DFT results

K4BaNp3O12 (space group Im-3m) by r2SCAN+U -> total magnetic moment per atom 0.00 μB per atom
Sn2PdSc2 (space group #12) by r2SCAN -> total magnetic moment per atom 0.05 μB per atom
CdCoTb4 (space group #216) by r2SCAN (remark: 4f moments left out) -> total magnetic moment per atom 0.00 μB per atom
MnTi3O8 (space group P-4m2) by r2SCAN (remark: the magnetic order is undecided) -> total magnetic moment per atom 0.25 μB per atom
Ca4RhP (space group P4/mmm) by r2SCAN -> total magnetic moment per atom 0.08 μB per atom
Pb3Y5 (space group #193) by r2SCAN+rVV10 (remark: the magnetic order is undecided) -> total magnetic moment per atom 0.04 μB per atom
GaNiLa2 (space group #38) by r2SCAN -> total magnetic moment per atom 0.00 μB per atom
Mo2Nb (space group #69) by r2SCAN -> total magnetic moment per atom 0.00 μB per atom
Pt3Co (space group #166) by r2SCAN -> total magnetic moment per atom 0.75 μB per atom [expt.: Co0.25Pt0.75 (Pm-3m): saturation moment per atom = 0.61 μB]
CoNiPd (space group C2/m) by r2SCAN -> total magnetic moment per atom 1.01 μB per atom
Hf(CN2)2 (space group P21/c) by r2SCAN+rVV10 -> total magnetic moment per atom 0.00 μB per atom
Al3CuLa4 (space group #123) by r2SCAN -> total magnetic moment per atom 0.00 μB per atom